Simulation summary

- CuCoF6 in P321: r2SCAN atomic volume 10.6 Å³ per atom
- Au<sub>3</sub>Zn in Pm-3m: r2SCAN atomic volume 16.7 Å³ per atom [observed: Au3Zn (Cmce): volume = 16.26 Å³/atom (diffraction)]
- indium(III) arsenide (InAs), P = 4.5 GPa: LDA atomic volume 25.9 Å³ per atom [observed: InAs (F-43m) at ambient pressure: volume = 27.79 Å³/atom (diffraction)]
- zinc-blende BP in F-43m: r2SCAN atomic volume 11.6 Å³ per atom [observed: volume = 11.68 Å³/atom (diffraction)]
- Th<sub>2</sub>Mn<sub>3</sub>Os in P6<sub>3</sub>/mmc: r2SCAN atomic volume 19.4 Å³ per atom
- KNiPdF<sub>5</sub> in Amm2: r2SCAN+U atomic volume 13.8 Å³ per atom
- SrZn<sub>2</sub>Sb<sub>2</sub> in P-3m1, (0001) in-plane biaxial strain of +1.5%: r2SCAN atomic volume 27.8 Å³ per atom [observed: unstrained SrZn2Sb2 (P-3m1): volume = 27.06 Å³/atom (diffraction)]
- MgZnO2 in P3m1: r2SCAN atomic volume 11.8 Å³ per atom